Computed values

[HSE] GdAuSn (space group P6_3mc, No. 186): calculated energy gap = 0.0 eV
[r²SCAN] ordered SrIn1.5Al0.5 (space group P3m1, No. 156): calculated energy gap = 0.0 eV
[HSE] Ge(Se1−xSx)2 (x = 0.104) (space group Fdd2, No. 43), disordered solid solution: calculated energy gap = 2.5 eV
[r²SCAN] RhMnNi2Se8 (space group C2/m, No. 12) (remark: not the ground state): calculated energy gap = 0.0 eV
[HSE06+D3(BJ)] InSiTe3 (space group P-31m, No. 162): calculated energy gap = 1.0 eV
[HSE] Tl2Cu2PuS4 (space group C2/m, No. 12): calculated energy gap = 1.0 eV
[LDA] ordered In0.5Ga0.5Te (space group Pmn2_1, No. 31): calculated energy gap = 0.0 eV
[sX-LDA] 2H-ScCuO2 (space group P6_3/mmc, No. 194), +2.25% shear deformation between [0001] and [11-20]: calculated energy gap = 4.2 eV [expt.: unstrained ScCuO2 (phase not stated): band gap 3.5 eV]
[r²SCAN] superhydrous phase B (Mg10Si3O14(OH)4) (space group Pnnm, No. 58): calculated energy gap = 6.1 eV
[HSE] Pt3NiAl4 (space group P4/mmm): calculated energy gap = 0.0 eV
[HSE] HgMn3O7 (space group R-3, No. 148): calculated energy gap = 2.9 eV
[r²SCAN+rVV10] CdSnSbAs (space group I2_12_12_1, No. 24): calculated energy gap = 0.0 eV
[HSE06+D3] TeAsI (space group P3m1): calculated energy gap = 1.5 eV
[OFR2] C26H26Br2N2O3 (space group P-1, No. 2): calculated energy gap = 1.1 eV
[HSE] La2FeGe4 (space group Amm2, No. 38), (010) slab, 8.7 Å thick layer: calculated energy gap = 0.0 eV
[rev-vdW-DF2] AlSiS3 (space group P-31m, No. 162), at the lattice parameters of InSiS3: calculated energy gap = 1.5 eV
[HSE] Ce2ZrO6 (space group C2/c, No. 15): calculated energy gap = 3.6 eV
[HSE] SmDyS2I2 (space group Pmm2, No. 25) (remark: 4f levels left out): calculated energy gap = 3.5 eV
[r²SCAN] La2CoRu3 (space group R-3m, No. 166): calculated energy gap = 0.0 eV
[PBE+D3] brucite Mg(OH)2: calculated energy gap = 4.5 eV
[GW (G0W0@r²SCAN)] YOF (space group Fddd): calculated energy gap = 7.7 eV [expt.: YOF (R-3m): band gap 7.2 eV (powder)]
[r²SCAN+rVV10] Cu3NbS3Se (space group R3m, No. 160): calculated energy gap = 1.7 eV
[HSE] RbNaAg2Te2 (space group P-3m1, No. 164): calculated energy gap = 1.3 eV
[HSE] YScO3 (space group Pnma, No. 62): calculated energy gap = 6.3 eV [expt.: YScO3 (amorphous): band gap 6.0 eV (film)]
[HSE] Sn4H8N2S2 (space group C2/c, No. 15), (001) in-plane biaxial strain of -2%: calculated energy gap = 2.4 eV
[vdW-DF-cx] ZnPSe (space group Pmn21): calculated energy gap = 0.0 eV
[GGA-PBEsol] MnNi3Ga2 (space group P-3m1, No. 164), (0001) in-plane biaxial strain of -1.5%: calculated energy gap = 0.0 eV
[HSE] SrGeO3 (space group R-3, No. 148): calculated energy gap = 5.3 eV [expt.: SrGeO3 (cubic perovskite, Pm-3m): band gap 2.7 eV]
[TASK] Sc2InN3 (space group Immm), -1.6% biaxial strain in the (010) plane: calculated energy gap = 2.1 eV
[G0W0 with spin-orbit coupling] Ag2HgGeSe3S (space group Cm): calculated energy gap = 0.7 eV
[HSE] Cd3HgZn6S10 (space group Pm): calculated energy gap = 2.2 eV
[r²SCAN] Cr2PdPt5 (space group Pbam, No. 55): calculated energy gap = 0.0 eV